First-principles data

crystal	space group	case	method	remark	result	expt.
Al6 B4 Cu2 O17	Cm	-	r2SCAN	-	volume 10.9 Å³/atom	-
C17H13FN2OS	P-1	-	r2SCAN+rVV10 shifted to the HSE06 gap	-	refractive index at long wavelengths 1.96; electronic permittivity 3.84; refractive index at 589 nm 2.15; birefringence at long wavelengths 0.500; birefringence at 589 nm 0.833; onset of direct absorption at 1 per μm 2.62 eV	-
Cr2 Pt1	Fd-3m	-	optPBE-vdW	-	Poisson's ratio (Hill average) 0.360; longitudinal speed of sound in a polycrystal 5.198 km/s; transverse speed of sound in a polycrystal 2.429 km/s; elastic Debye temperature 347.0 K	-
Sc6Sn2Si	P-62m	(10-10) surface, 19.9 Å film	r2SCAN	-	theoretical band gap 0.00 eV	-
Al11 Ca1 Nb1	C2/m	-	r2SCAN	-	shear modulus 54.0 GPa; Young's modulus 134 GPa; Poisson ratio 0.24; density 3.10 g/cm³; hydrostatic bulk modulus 86.6 GPa; universal anisotropy index 0.16	-
Ba1 O3 Sr2	Immm	valence-band holes	r2SCAN+SOC	-	Seebeck coefficient at 900 K (doping 1e+18 per cm³) 785 μV/K; Seebeck coefficient at 900 K (doping 1e+19 per cm³) 587 μV/K; Seebeck coefficient at 900 K (doping 1e+20 per cm³) 388 μV/K; Seebeck coefficient at 900 K (doping 1e+21 per cm³) 184 μV/K	-
Ba1 O3 Ti1	Amm2	under +2.25% shear between [001] and [010]	PBEsol	without LO-TO splitting	highest zone-center phonon frequency 524 cm-1	unstrained Ba1 O3 Ti1 (Amm2): highest zone-centre phonon 532 cm⁻¹ (Raman scattering)
K2 P2 Si1	Ibam	conduction-band electrons	HSE06+SOC	-	Seebeck coefficient at 300 K (doping 1e+18 per cm³) -521 μV/K; Seebeck coefficient at 300 K (doping 1e+19 per cm³) -324 μV/K; Seebeck coefficient at 300 K (doping 1e+20 per cm³) -145 μV/K; Seebeck coefficient at 300 K (doping 1e+21 per cm³) -44 μV/K	-
Cs2HgPb	Cmcm	-	r2SCAN	-	highest phonon frequency 135 cm-1; highest longitudinal phonon frequency at gamma 135 cm-1; mean phonon frequency 49 cm-1; Debye temperature of the mean phonon frequency 94 K; widest phonon gap 26 cm-1; zero point energy 9.1 meV/atom	-
Sr2ScGaS5	Cmc21	holes	r2SCAN+SOC	-	Seebeck coefficient at 600 K (doping 1e+18 per cm³) 686 μV/K; Seebeck coefficient at 600 K (doping 1e+19 per cm³) 488 μV/K; Seebeck coefficient at 600 K (doping 1e+20 per cm³) 295 μV/K; Seebeck coefficient at 600 K (doping 1e+21 per cm³) 127 μV/K	-
Ga2 Ge1 La5	I4/mcm	-	r2SCAN	-	nearest neighbours (Ga–Ga) 2.81 Å; nearest neighbours (La–Ga) 3.18 Å; nearest neighbours (La–Ge) 3.37 Å	-
Sc2CuB6	Pbam	-	r2SCAN	-	mean Bader charge (Sc) 1.66 e; mean Bader charge (Cu) 0.26 e; mean Bader charge (B) -0.60 e	-
cassiterite (SnO2)	-	tantalum-zinc pair (Ta_Sn–Zn_Sn)	HSE06	shallow levels aren't counted	highest stable charge 1 e; lowest stable charge -1 e	-
Mo5 Ta6 Zn1	Immm	-	r2SCAN	-	reflectance (450 nm) 53 %; reflectance (550 nm) 57 %; reflectance (633 nm) 60 %; reflectance (650 nm) 60 %	-
diamond-cubic Ge	Fd-3m	-	G0W0@r2SCAN (with r2SCAN's spin-orbit coupling added)	-	theoretical least direct gap by G0W0 with spin-orbit coupling 0.67 eV; theoretical excess of the least direct gap over the band gap by G0W0 with spin-orbit coupling 0.00 eV	-
Na2Al2Se3S	P1	-	PBEsol	-	hole mass (harmonic mean over directions) 0.553 m_e; shear modulus (Hill average) 12.73 GPa; Young's modulus (Hill average) 31.81 GPa; highest zone-centre vibration of the computed cell 451.4 cm⁻¹; energy of mixing from NaAlSe2 and NaAlS2 in the C2/c structure 3.051 meV/atom; Poisson's ratio (Hill average) 0.249	-